Compound & Space group & System & Theory & Calculated VBM–CBM gap [eV] & expt. \\
\hline
NaCsSeF6 & P312 & - & HSE06 & 5.80 & - \\
Ag2MgTeSe4 & Imma & Imma atomic arrangement with 62% mixed pairs & HSE06 & 0.00 & - \\
LaYRhPd & Amm2 & - & HISS & 0.00 & - \\
Ag4Te2S & C2/m & - & HSE06 & 0.00 & - \\
TiMoB2 & Amm2 & - & r2SCAN & 0.00 & - \\
ScY3Ca4Se8 & R-3m & - & HSE06 & 0.00 & - \\
zinc-blende beryllium sulphide & F-43m & - & HSE06+D3 & 3.98 & band gap = 5.5 eV \\
Ga2Rb2P2S9 & Pmn21 & - & HSE06 & 3.66 & - \\
MoNb4Ti4 & I4/mmm & - & r2SCAN & 0.00 & - \\
CaLaOsO6 & P312 & - & HSE06 & 0.68 & - \\
BiSbOTe2 & Cmc21 & - & mBJ & 0.51 & - \\
ZnCdSeS & R3m & - & G0W0 with spin-orbit coupling & 1.85 & Cd0.5Zn0.5S0.5Se0.5 (wurtzite, P63mc): band gap = 2.43 eV (film, 300 K, optical transmission) \\